Calculated properties

We ran PET-MAD, harmonic, on a structure that the potential relaxed and DFT didn't on Zn₂MoO₅ [P2₁2₁2₁, No. 19] and found that its ω_upper/ω_lower of the lowest phonon gap (MLIP, 1 if none) is 1.05, its EZP (ML potential) is 65.4 meV per atom and its harmonic lattice entropy at 298 K from ML force field phonons is 180.8 J/(mol K). When Mg₄Pd₃As [R3̄m, No. 166] is calculated with r²SCAN, the distance to the convex hull is 112 meV per atom, the cohesive energy per atom is 3.37 eV atom⁻¹, the N(EF) is 0.33 per eV per atom, the Sommerfeld parameter γ from the bare DOS at EF is 6.16 mJ/(mol K²) and the crystallographic density Dx is 6.16 g/cm3. When Ag₂Cu₂TiS₄ [I4̄2m, No. 121] is calculated with r²SCAN, the Cv (T = 50 K) is 71.1 J/(mol K), the Cv (T = 100 K) is 130.5 J/(mol K), the Cv (T = 200 K) is 185.4 J/(mol K), the Cv (T = 298 K) is 204.3 J/(mol K), the Cv (T = 600 K) is 218.7 J/(mol K) and the Cv (T = 1000 K) is 222.3 J/(mol K). When VCu₂Zn₃ [P4/mmm, No. 123] is calculated with r²SCAN, the distance to the convex hull is 0.0 meV per atom, the cohesive energy per atom is 2.93 eV atom⁻¹, the N(EF) is 0.23 per eV per atom, the Sommerfeld parameter γ from the bare DOS at EF is 3.30 mJ/(mol K²) and the crystallographic density Dx is 8.01 g/cm3. When BaPd2As2 [I4/mmm] is calculated with r²SCAN, the Cv (T = 50 K) is 54.5 J/(mol K), the Cv (T = 100 K) is 96.5 J/(mol K), the Cv (T = 200 K) is 116.5 J/(mol K), the Cv (T = 298 K) is 121.0 J/(mol K), the Cv (T = 600 K) is 123.5 J/(mol K) and the Cv (T = 1000 K) is 124.5 J/(mol K). Experiment gives BaPd2As2 (P4/mmm) a heat capacity of 124 J/(mol K) (300 K, relaxation calorimetry). When Sc4FeSe [Pnma] is calculated with r²SCAN, the distance to the convex hull is 74 meV per atom, the cohesive energy per atom is 4.46 eV atom⁻¹, the N(EF) is 0.64 per eV per atom, the Sommerfeld parameter γ from the bare DOS at EF is 9.00 mJ/(mol K²) and the crystallographic density Dx is 4.27 g/cm3. We ran r²SCAN+U, quasi-harmonic to first order, at constant pressure, with the electrons' part, if any on YMoO₃ [Pnma, No. 62] and found that its heat capacity at constant pressure at 300 K (r2SCAN+U) is 100.0 J/(mol K). When Ce₄Pu₃O₁₂ [P1̄, No. 2] is calculated with r²SCAN+U, the distance to the convex hull is 0.0 meV per atom, the N(EF) is 1.05 per eV per atom, the Sommerfeld parameter γ from the bare DOS at EF is 46.7 mJ/(mol K²), the crystallographic density Dx is 8.38 g/cm3 and the electronic density of states N(EF) with SO coupling is 0.98 per eV per atom. When Sr4YTi3O12 [Im-3m] is calculated with r²SCAN, the distance to the convex hull is 99 meV per atom, the cohesive energy per atom is 6.26 eV atom⁻¹, the N(EF) is 0.30 per eV per atom, the Sommerfeld parameter γ from the bare DOS at EF is 14.2 mJ/(mol K²) and the crystallographic density Dx is 4.94 g/cm3. We ran r²SCAN+rVV10 on AuI2 [C2/m] and found that its distance to the convex hull is 24 meV per atom, its cohesive energy per atom is 2.26 eV atom⁻¹, its N(EF) is 0.58 per eV per atom, its Sommerfeld parameter γ from the bare DOS at EF is 4.11 mJ/(mol K²), its crystallographic density Dx is 7.20 g/cm3 and its formation energy with SOC is 0.000 eV atom⁻¹. We ran r²SCAN on AlSb2O6 [P321] and found that its distance to the convex hull is 110 meV per atom, its cohesive energy per atom is 4.79 eV atom⁻¹, its N(EF) is 0.17 per eV per atom, its Sommerfeld parameter γ from the bare DOS at EF is 3.60 mJ/(mol K²), its crystallographic density Dx is 6.09 g/cm3 and its formation energy with SOC is -1.922 eV atom⁻¹. When Y2Ni5Cu5 [Pmmm] is calculated with r²SCAN, the distance to the convex hull is 1 meV per atom, the cohesive energy per atom is 4.50 eV atom⁻¹, the N(EF) is 0.56 per eV per atom, the Sommerfeld parameter γ from the bare DOS at EF is 15.8 mJ/(mol K²) and the crystallographic density Dx is 7.93 g/cm3. We ran r²SCAN on Hf₂AlGe [P2₁/m, No. 11] and found that its distance to the convex hull is 53 meV per atom, its cohesive energy per atom is 5.66 eV atom⁻¹, its N(EF) is 0.44 per eV per atom, its Sommerfeld parameter γ from the bare DOS at EF is 4.12 mJ/(mol K²), its crystallographic density Dx is 10.26 g/cm3 and its formation energy with SOC is -0.614 eV atom⁻¹. When ordered Hf₀.₅Zr₀.₅Rh [Cmcm, No. 63] is calculated with r²SCAN, quasi-harmonic to first order, at constant pressure, with the electrons' part, if any, the Cp(300 K) from r2SCAN is 49.2 J/(mol K). We ran PBEsol+DMFT on D019 Fe₃Ga [P6₃/mmc, No. 194] (+2% uniaxial strain along [0001], other dimensions held) and found that its electronic specific heat coefficient is 86.92 mJ/(mol K²). We ran r²SCAN on LaCo₂Cu [R3m, No. 160] and found that its distance to the convex hull is 70 meV per atom, its cohesive energy per atom is 4.34 eV atom⁻¹, its N(EF) is 0.67 per eV per atom, its Sommerfeld parameter γ from the bare DOS at EF is 6.36 mJ/(mol K²) and its crystallographic density Dx is 7.36 g/cm3. When NiAu₂Sn₂ [P6̄m2, No. 187] is calculated with PBEsol+DMFT, the electronic specific heat coefficient is 4.555 mJ/(mol K²). We ran PBEsol on ilmenite-type MgSnO₃ [R3̄, No. 148] and found that its direction-averaged CLTE at 300 K is 7.633 ppm/K, its Grüneisen γ(300 K) is 1.242, its Cp at 300 K is 95.40 J/(mol K) and its entropy at 298.15 K is 83.55 J/(mol K). When ordered GaP₀.₂₅As₀.₇₅ [Pm, No. 6] is calculated with PET-OMAD-S (machine-learned potential), the lowest Γ-point phonon frequency excluding acoustic modes (imaginary reported as negative) is 51.87 cm⁻¹, the direction-averaged CLTE at 300 K is 6.234 ppm/K, the Grüneisen γ(300 K) is 0.722, the Cp at 300 K is 46.24 J/(mol K) and the entropy at 298.15 K is 63.74 J/(mol K). We ran PBEsol+DMFT on RhGe₄ [P3₁21, No. 152] and found that its electronic specific heat coefficient is 3.930 mJ/(mol K²). When MoSiO2 [P3m1] (at 1 GPa) is calculated with PBEsol+DMFT, the electronic specific heat coefficient is 3.244 mJ/(mol K²). When BaPtSn₂Si [I4mm, No. 107] is calculated with r²SCAN, the distance to the convex hull is 48 meV per atom, the cohesive energy per atom is 4.46 eV atom⁻¹, the N(EF) is 0.30 per eV per atom, the Sommerfeld parameter γ from the bare DOS at EF is 3.55 mJ/(mol K²), the crystallographic density Dx is 8.13 g/cm3 and the formation energy with SOC is -0.672 eV atom⁻¹. When Cs₃Cd₂PuCl₉ [P3̄m1, No. 164] is calculated with r²SCAN+U, the distance to the convex hull is 56 meV per atom, the N(EF) is 0.24 per eV per atom, the Sommerfeld parameter γ from the bare DOS at EF is 8.5 mJ/(mol K²), the crystallographic density Dx is 4.16 g/cm3 and the electronic density of states N(EF) with SO coupling is 0.25 per eV per atom. When Y2CoIn8 [P4/mmm] is calculated with r²SCAN, the entropy of lattice vibrations at 50 K is 68 J/(mol K), the entropy of lattice vibrations at 100 K is 190 J/(mol K), the entropy of lattice vibrations at 200 K is 358 J/(mol K), the entropy of lattice vibrations at 298 K is 463 J/(mol K), the entropy of lattice vibrations at 600 K is 651 J/(mol K) and the entropy of lattice vibrations at 1000 K is 791 J/(mol K).